Simulation summary

## AlB2-type HfB2 (space group P6/mmm)
PET-OMAD-S (machine-learned potential) results
orientation-averaged linear thermal expansion coefficient α_L(300 K): 4.845 ppm/°C
Grüneisen γ(300 K): 1.143
C_p at room temperature: 50.58 J/(mol K)
S_298.15: 45.66 J/(mol K)
experiment: linear thermal expansion coefficient = 6.5 10⁻⁶/K (ceramic, 298 to 773 K), heat capacity = 11.89 cal/(mol K) (293 K), standard entropy = 10.2 cal/(mol K) (298 K)

## zinc blende aluminum antimonide (AlSb)
PBEsol results
orientation-averaged linear thermal expansion coefficient α_L(300 K): 3.929 ppm/°C
Grüneisen γ(300 K): 0.488
C_p at room temperature: 45.64 J/(mol K)
S_298.15: 66.52 J/(mol K)
experiment: linear thermal expansion coefficient = 4.88 10⁻⁶/K (300 K), Grüneisen parameter = 0.6 (high-temperature value, thermal expansion), heat capacity = 47 J/(mol K) (298 K), standard entropy = 63 J/(mol K) (zincblende, 298 K)

## Mo (space group Im-3m)
PBEsol results
orientation-averaged linear thermal expansion coefficient α_L(300 K): 4.935 ppm/°C
Grüneisen γ(300 K): 1.632
C_p at room temperature: 23.77 J/(mol K)
S_298.15: 28.67 J/(mol K)
experiment: linear thermal expansion coefficient = 4.9 10⁻⁶/K (fiber), Grüneisen parameter = 1.52, heat capacity = 24 J/(mol K) (bcc, 298 K), standard entropy = 6.83 cal/(mol K) (298 K, low-temperature calorimetry)

## fluorite-type barium fluoride (BaF2)
LDA results
orientation-averaged linear thermal expansion coefficient α_L(300 K): 14.92 ppm/°C
Grüneisen γ(300 K): 1.578
C_p at room temperature: 70.53 J/(mol K)
S_298.15: 91.08 J/(mol K)
experiment: Grüneisen parameter = 1.797 (fluorite, 298 K), heat capacity = 71.1 J/(mol K) (300.7 K), standard entropy = 92.6 J/(mol K) (fluorite, 298 K)

## rock salt titanium nitride (TiN) (space group Fm-3m)
PBEsol results
orientation-averaged linear thermal expansion coefficient α_L(300 K): 6.540 ppm/°C
Grüneisen γ(300 K): 1.790
C_p at room temperature: 37.24 J/(mol K)
S_298.15: 29.40 J/(mol K)
experiment: linear thermal expansion coefficient = 9.3 10⁻⁶/K (293 to 1273 K), heat capacity = 8.9 cal/(mol K) (298 K), standard entropy = 30.24 J/(mol K) (osbornite, 298 K)

## B1 rubidium chloride (RbCl)
PBEsol results
orientation-averaged linear thermal expansion coefficient α_L(300 K): 37.18 ppm/°C
Grüneisen γ(300 K): 1.603
C_p at room temperature: 51.62 J/(mol K)
S_298.15: 95.08 J/(mol K)
experiment: linear thermal expansion coefficient = 36 10⁻⁶/K (293 K), Grüneisen parameter = 1.48 (NaCl structure, high-temperature limit), heat capacity = 52.3 J/(mol K) (298.15 K), standard entropy = 95.9 J/(mol K) (B1, 298.15 K)

## B2 PdCu
PBEsol results
orientation-averaged linear thermal expansion coefficient α_L(300 K): 12.04 ppm/°C
Grüneisen γ(300 K): 2.174
C_p at room temperature: 49.30 J/(mol K)
S_298.15: 68.94 J/(mol K)

## Nb3W (space group Fm-3m)
PET-OMAD-S (machine-learned potential) results
orientation-averaged linear thermal expansion coefficient α_L(300 K): 7.336 ppm/°C
Grüneisen γ(300 K): 1.667
C_p at room temperature: 96.48 J/(mol K)
S_298.15: 143.36 J/(mol K)

## OsAl2 (space group I4/mmm)
PET-OMAD-S (machine-learned potential) results
orientation-averaged linear thermal expansion coefficient α_L(300 K): 7.806 ppm/°C
Grüneisen γ(300 K): 1.672
C_p at room temperature: 65.70 J/(mol K)
S_298.15: 71.16 J/(mol K)

## CsCl-type YAg
LDA results
orientation-averaged linear thermal expansion coefficient α_L(300 K): 12.35 ppm/°C
Grüneisen γ(300 K): 1.639
C_p at room temperature: 50.76 J/(mol K)
S_298.15: 93.74 J/(mol K)

## defect chalcopyrite zinc gallium selenide (ZnGa2Se4)
PET-OMAD-S (machine-learned potential) results
orientation-averaged linear thermal expansion coefficient α_L(300 K): 10.98 ppm/°C
Grüneisen γ(300 K): 0.807
C_p at room temperature: 166.60 J/(mol K)
S_298.15: 254.80 J/(mol K)
experiment: ZnGa2Se4 (phase not stated): heat capacity = 166.6 J/(mol K) (300 K, smoothed values)

## cubic boron arsenide (BAs) (space group F-43m)
LDA results
orientation-averaged linear thermal expansion coefficient α_L(300 K): 3.794 ppm/°C
Grüneisen γ(300 K): 0.798
C_p at room temperature: 34.02 J/(mol K)
S_298.15: 31.12 J/(mol K)
experiment: linear thermal expansion coefficient = 3.6 10⁻⁶/K (zinc blende, 300 K, single-crystal XRD plus neutron powder diffraction), Grüneisen parameter = 0.82 (295 K, from measured expansion), heat capacity = 31.4 J/(mol K) (zincblende, 300 K), standard entropy = 31.5 J/(mol K) (298 K)

## L10 AgPd
PET-OMAD-S (machine-learned potential) results
orientation-averaged linear thermal expansion coefficient α_L(300 K): 12.77 ppm/°C
Grüneisen γ(300 K): 2.197
C_p at room temperature: 49.26 J/(mol K)
S_298.15: 74.98 J/(mol K)

## rock-salt YSe (space group Fm-3m)
PBEsol results
orientation-averaged linear thermal expansion coefficient α_L(300 K): 13.08 ppm/°C
Grüneisen γ(300 K): 1.982
C_p at room temperature: 49.52 J/(mol K)
S_298.15: 74.90 J/(mol K)

## Al4As3N (space group P-43m)
PET-OMAD-S (machine-learned potential) results
orientation-averaged linear thermal expansion coefficient α_L(300 K): 3.569 ppm/°C
Grüneisen γ(300 K): 0.516
C_p at room temperature: 169.12 J/(mol K)
S_298.15: 194.48 J/(mol K)

## Nb2FeRuSb2 (space group P-4m2)
PET-OMAD-S (machine-learned potential) results
orientation-averaged linear thermal expansion coefficient α_L(300 K): 7.894 ppm/°C
Grüneisen γ(300 K): 1.881
C_p at room temperature: 141.12 J/(mol K)
S_298.15: 181.32 J/(mol K)

## Ti4CN3 (space group Pm-3m)
PBEsol results
orientation-averaged linear thermal expansion coefficient α_L(300 K): 6.375 ppm/°C
Grüneisen γ(300 K): 1.771
C_p at room temperature: 145.12 J/(mol K)
S_298.15: 109.36 J/(mol K)

## CuPd3 (space group Pm-3m)
PET-OMAD-S (machine-learned potential) results
orientation-averaged linear thermal expansion coefficient α_L(300 K): 12.39 ppm/°C
Grüneisen γ(300 K): 2.343
C_p at room temperature: 97.44 J/(mol K)
S_298.15: 137.92 J/(mol K)

## Zr2ScB6 (space group R-3m)
PET-OMAD-S (machine-learned potential) results
orientation-averaged linear thermal expansion coefficient α_L(300 K): 5.445 ppm/°C
Grüneisen γ(300 K): 1.262
C_p at room temperature: 148.68 J/(mol K)
S_298.15: 108.90 J/(mol K)

## Ga2SbP (space group P-4m2)
PBEsol results
orientation-averaged linear thermal expansion coefficient α_L(300 K): 6.161 ppm/°C
Grüneisen γ(300 K): 0.756
C_p at room temperature: 92.36 J/(mol K)
S_298.15: 131.04 J/(mol K)

## Mo3W (space group Fm-3m)
PET-OMAD-S (machine-learned potential) results
orientation-averaged linear thermal expansion coefficient α_L(300 K): 5.322 ppm/°C
Grüneisen γ(300 K): 1.708
C_p at room temperature: 94.16 J/(mol K)
S_298.15: 120.40 J/(mol K)

## rock salt lead telluride (PbTe) (space group Fm-3m)
PBEsol results
orientation-averaged linear thermal expansion coefficient α_L(300 K): 18.35 ppm/°C
Grüneisen γ(300 K): 2.017
C_p at room temperature: 51.00 J/(mol K)
S_298.15: 108.40 J/(mol K)
experiment: linear thermal expansion coefficient = 19.8 10⁻⁶/K (300 K), Grüneisen parameter = 2.03 (rocksalt, X-ray diffraction), heat capacity = 50.5 J/(mol K) (298 K), standard entropy = 110 J/(mol K) (298.15 K, evaluated compilation)

## Cu (space group Fm-3m)
PBEsol results
orientation-averaged linear thermal expansion coefficient α_L(300 K): 14.22 ppm/°C
Grüneisen γ(300 K): 2.033
C_p at room temperature: 24.25 J/(mol K)
S_298.15: 31.33 J/(mol K)
experiment: linear thermal expansion coefficient = 17 10⁻⁶/K (cubic, 298 K), Grüneisen parameter = 2 (fcc), heat capacity = 24.45 J/(mol K) (300 K, recommended value from evaluated calorimetric data), standard entropy = 33.15 J/(mol K) (native copper, 298 K)

## half-Heusler ZrNiSn (space group F-43m)
PBEsol results
orientation-averaged linear thermal expansion coefficient α_L(300 K): 8.065 ppm/°C
Grüneisen γ(300 K): 1.564
C_p at room temperature: 70.98 J/(mol K)
S_298.15: 92.88 J/(mol K)
experiment: linear thermal expansion coefficient = 12.1 10⁻⁶/K (313 to 963 K, dilatometry)